Simulation summary

## Sr$_2$PbSnO$_6$ in P2$_1$/c, monoclinic
r²SCANh results
computed band gap: 2.36 eV

## Tb$_6$CrSbTe in P$\bar{6}$, hexagonal, j: 0.8, double counting: fixed, bands: r2scan, kelvin: 600
r²SCAN+DMFT at 600 K with J = 0.8 eV and a fixed double counting, paramagnetic results
remark: 4f levels left out; 4f moments left out
paramagnet's gap by DMFT: 0.0 eV
paramagnet's largest lasting local moment along one axis by DMFT: 2.30 μB
largest instantaneous local moment along one axis by DMFT: 3.14 μB

## Sc$_3$Ni$_4$Sn$_4$ in Immm, orthorhombic
r²SCAN results
states at Fermi level with spin-orbit coupling: 0.57 per eV per atom

## Cs$_4$ZnBi$_2$ in C222$_1$, orthorhombic
r²SCAN shifted to the HSE06 gap+SOC results
refractive index at 589 nm (along a): 3.02
refractive index at 589 nm (along b): 2.89
refractive index at 589 nm (along c): 3.37

## TaTi$_2$C$_3$ in P$\bar{6}$m2, hexagonal
WC results
density of states within about 0.4 eV of the Fermi level: 0.513 states/eV per atom

## CeYbSe3 in Cmcm
r²SCAN+rVV10 results
remark: One compound that might be among its lowest competing phases, Ce4Yb11Se22 (from the Materials Project, space group C2/m, with 37 atoms in its primitive cell), went uncalculated, so the energy above the hull may be too low
energy above hull: 11 meV/atom

## ZnP$_4$ in P4$_1$2$_1$2, tetragonal
HSE06+SOC results
undoped conductivity over relaxation time (a, 900 K): 0.0015 ×10¹⁸ per Ω m s
undoped conductivity over relaxation time (c, 900 K): 0.0012 ×10¹⁸ per Ω m s

## FrIn3Br8 in P-3m1
r²SCAN+rVV10 shifted to the HSE06 gap results
onset of direct absorption at 1 per μm: 3.02 eV
computed onset above band gap: 0.33 eV
onset of direct absorption at 10 per μm: 3.54 eV
direct absorption at 589 nm: 0.00 per μm
efficiency of an ideal solar cell 0.5 μm thick by direct absorption: 3.8 %

## CdSb$_2$ in Pna2$_1$, orthorhombic
PET-OMAD-S (machine-learned potential) results
lowest optical phonon at the zone centre (negative if imaginary): 12.11 cm⁻¹
mean lattice thermal conductivity at 300 K: 1.810 W/(m K)
mean lattice thermal conductivity at 300 K with a single isotope of each element: 1.815 W/(m K)

## NbAuAl in P6$_3$/mmc, hexagonal
GGA-PBEsol results
computed band gap: 0.00 eV

## Zr$_4$CoGa$_{12}$ in Im$\bar{3}$m, cubic
r²SCAN results
energy of formation: -0.44 eV/atom

## Lu$_3$N$_2$ in R$\bar{3}$m, rhombohedral
r²SCAN results
density of states within about 0.2 eV of the Fermi level: 0.546 states/eV per atom
Drude plasma energy (mean over directions): 3.095 eV
Drude plasma energy (in the basal plane): 3.574 eV
Drude plasma energy (along c): 1.784 eV
resistivity times mean free path, ρλ (mean over directions): 17.98 10⁻¹⁶ Ω m²
resistivity times mean free path, ρλ (in the basal plane): 13.26 10⁻¹⁶ Ω m²

## Li$_3$MgHf$_8$Zr$_4$N$_{16}$ in Fmm2, orthorhombic
r²SCAN results
least plasma energy over polarisations: 3.20 eV
ratio of the second-greatest to the greatest of the three principal plasma energies: 0.90
share of sunlight that a flat surface absorbs: 54 %
transmittance of daylight through a film 10 nm thick: 83 %
plasmonic quality −ε1/ε2 at 633 nm: 0.00
reflectance at 633 nm: 33 %

## RbMn$_4$(PO$_4$)$_3$ in Pnnm, orthorhombic
HSE results
computed band gap: 4.71 eV

## Co$_{0.746}$Pd$_{0.254}$ in Fm$\bar{3}$m, cubic, random mixed crystal
r²SCAN results
mixing energy: 62.2 meV/atom
interaction parameter: 0.328 eV per shared site
net spin moment: 1.50 μB/atom
density: 9.83 g/cm³
volume above Vegard's law: 1.6 %

## Cu$_2$CdO$_4$ in I4$_1$/a, tetragonal, mobile electrons
r²SCAN+SOC results
remark: The undoped crystal's own electrons and holes change the coefficient by 10 μV/K or more up to 10¹⁹ per cm³ at 600 K and up to 10²⁰ at 900 K, and the second set's often at heavier doping and lower temperature too. Those values hang on the gap, and on giving electrons and holes the same relaxation time. r2SCAN usually makes a gap too narrow. HSE06 gives these bands a gap of 1.76 eV
Seebeck coefficient at 600 K (doping 1e+18 per cm³): -399 μV/K
Seebeck coefficient at 600 K (doping 1e+19 per cm³): -487 μV/K
Seebeck coefficient at 600 K (doping 1e+20 per cm³): -303 μV/K
Seebeck coefficient at 600 K (doping 1e+21 per cm³): -117 μV/K